Simulation summary

[r²SCAN+rVV10] AgBaSeTe2Y (space group Cmcm): V_zz at the Ag nucleus = -0.78 ×10²¹ V/m², EFG asymmetry parameter η at the Ag site = 0.21, V_zz at the Ba nucleus = 0.91 ×10²¹ V/m², EFG asymmetry parameter η at the Ba site = 0.65, modulus of the barium nuclear quadrupole coupling e²Qq/h = 5.19 MHz, highest-frequency Ba NQR line = 2.77 MHz
[DFT-r2SCAN] BiNbO4 (space group C2/c) (remark: without LO-TO splitting): highest phonon wavenumber at q = 0 (without LO–TO splitting) = 759 cm-1 [measured: BiNbO4 (Pnna): highest zone-centre phonon 894 cm⁻¹ (powder, Raman scattering at room temperature)]
[DFT-r2SCAN] CaLa2Au6 (space group P6/mmm): average Bader charge of Ca = 1.48 e, average Bader charge of La = 1.67 e, average Bader charge of Au = -0.80 e
[DFT-r2SCAN] AlO7SbSr3 (space group I4mm): electron effective mass m_n* (density of states) = 0.60 m_e, electron effective density of states (Nc) at room temperature = 1.2e+19 per cm³, CB1–CB2 separation = 2.43 eV, hole effective mass m_p* = 1.4 m_e, density of states effective mass of holes = 2.4 m_e, valence band effective density of states N_v at room temperature = 9.3e+19 per cm³
[DFT-r2SCAN] Ni3RuSi4Y2 (space group P-4m2): ΔE_f = -0.90 eV atom⁻¹
[DFT-HSE06] BaZnBiSb (space group I4/mmm): calculated band-gap energy = 0.00 eV
[r²SCAN+rVV10 with HSE06 band edges] Ag3S2SbSe2 (space group C2), selenium vacancy (V_Se), at the chemical potential limit most favorable to the defect (remark: further charges may be stable): formation energy at the VBM for charge state 0 = 0.82 eV
[DFT-HSE06] orthorhombic black P, vacancy (V_P): E(0/-) - E_VBM = 0.02 eV
[SevenNet-0 (machine-learned potential)] Cu2AuBiSe4 (space group I-42m): Hill shear modulus = 6.42 GPa, E_Hill = 18.53 GPa, elastic tensor component C11 = 59.27 GPa, elastic tensor component C12 = 52.36 GPa, elastic tensor component C13 = 52.96 GPa, elastic tensor component C33 = 64.07 GPa
[DFT-r2SCAN] BaCu2GeS4 (space group P3121), at 300 K: median free path ℓ of the phonons that carry heat = 58 nm, median group speed of heat-conducting phonon modes = 2.5 km/s, median phonon lifetime (heat-carrying modes) = 17 ps
[r²SCAN with HSE06 band edges] GaIn3N4 (space group Cm), indium vacancy (V_In), Wyck. 2a, frac. coords. 0 0 0 (remark: further charges may be stable): no-phonon line energy for hole trapping by the defect in charge state +2 = 0.70 eV
[r²SCAN+rVV10 with HSE06 band edges] ML MoSSe (S side down)/Ta(110) interface (remark: this method failed a lab check: a barrier's change between two contacts, against spectra): barrier height Φ_Bn = 0.73 eV, barrier height Φ_Bp = 1.217 eV
[r²SCAN+SOC] tetragonal PdS: valence-band spin splitting = 0.00 meV, linear spin-splitting coefficient for holes = 0.00 eV Å, conduction-band spin splitting = 0.00 meV, spin-splitting parameter α of the conduction band = 0.00 eV Å
[DFT-PBEsol] AlIrLiTa (space group F-43m): static k value = 33.1
[r²SCAN+rVV10] Cl6K3Tl (space group P21/c): C44 = 8.2 GPa, C55 = 4.6 GPa, C66 = 9.0 GPa, C15 = -1.4 GPa, C25 = -2.1 GPa, C35 = 5.8 GPa
[DFT-HSE06] Cu2GaMnSe4 (space group Aem2) (remark: not the ground state): net spin moment = 0.51 μB per atom
[DFT-r2SCAN] CuIr2Ti (space group P4/mmm): compression modulus = 260 GPa
[DFT-r2SCAN] CaPtTi (space group P4/nmm): average Bader charge of Ca = 1.36 e, average Bader charge of Ti = 1.34 e, average Bader charge of Pt = -2.70 e
[r²SCAN+U] Cr2O6Y (space group P-31m): electronic density of states at the Fermi level N(E_F) = 0.28 per eV per atom
[DFT-r2SCAN] Li2NbO6Ta (space group Amm2), -0.5% equibiaxial strain in (001) (remark: without LO-TO splitting): highest phonon wavenumber at q = 0 (without LO–TO splitting) = 890 cm-1
[DFT-HSE06] Mg2CdS3 (space group Fdd2), Cd 3d5/2 core level: binding energy E_B (E_VBM = 0) = 401.06 eV
[optB86b-vdW] F7HMgSrZn2 (space group Amm2) (remark: doubtful: it includes the strain energy of another functional's geometry): ΔH_mix relative to SrMgZn2F8 (Cmmm) and SrMgZn2H8 (Cmmm) = -6.438 meV/atom
[PBE0] rock-salt MgO, fluorine–hydrogen complex (F_O–H_i): association energy for (F_O-H_i)[2+] from F_O[+] + H_i[+] (positive = bound) = -0.38 eV, association energy for (F_O-H_i)[0] from F_O[+] + H_i[-] (positive = bound) = 1.91 eV
[PET-OMAD-S (machine-learned potential)] AlGa4Sb5 (space group F222), silicon dopant on an antimony site (Si_Sb) (site 3 of 3), 1-in-15 replacement: energy of substitution = 0.41 eV
[r²SCAN+U] Rb3SrPu2O9 (space group Cm): convex hull distance ΔE_hull = 46 meV/atom, ρ_calc = 6.43 g/cm³
[DFT-r2SCAN] Hf2O5Sc2Se2 (space group I4/mmm): calculated band-gap energy = 1.72 eV
[r²SCAN with HSE06 band edges] α-NbO2, interstitial hydrogen atom (H_i), at the chemical potential limit most favorable to the defect (remark: further charges may be stable; The perfect crystal gains by a distortion that a defect or a carrier set off in another calculation, so it is probably unstable at 0 K, and these numbers are for the undistorted form): formation energy at the VBM for charge state +1 = 0.55 eV, formation energy at the VBM for charge state -1 = 3.02 eV
[HISS] cubic diamond (C), strained +3.38% in shear between [001] and [110]: calculated smallest direct gap = 7.265 eV, strain-induced change in total energy = 12.63 meV/atom, σ_shear = 21.80 GPa [measured: unstrained C (diamond, Fd-3m): smallest direct gap 7.4 eV (300 K)]
[DFT-r2SCAN] Tc2ZnZr3 (space group P-3m1): net spin moment = 0.00 μB per atom
[r²SCAN with HSE06 band edges] Na2O5Te2 (space group C2/c), carbon dopant on an oxygen site (C_O), 8f site at (0.15, 0.5, 0.25) (remark: further charges may be stable): E(0/2-) - E_VBM = 2.66 eV, E_CBM - E(0/2-) = 1.43 eV
[DFT-r2SCAN] Ag2O4Sb (space group P4122): ΔE_f = -0.79 eV atom⁻¹
[DFT-r2SCAN] Mn5ZnGa4 (space group P4/mmm): calculated band-gap energy = 0.00 eV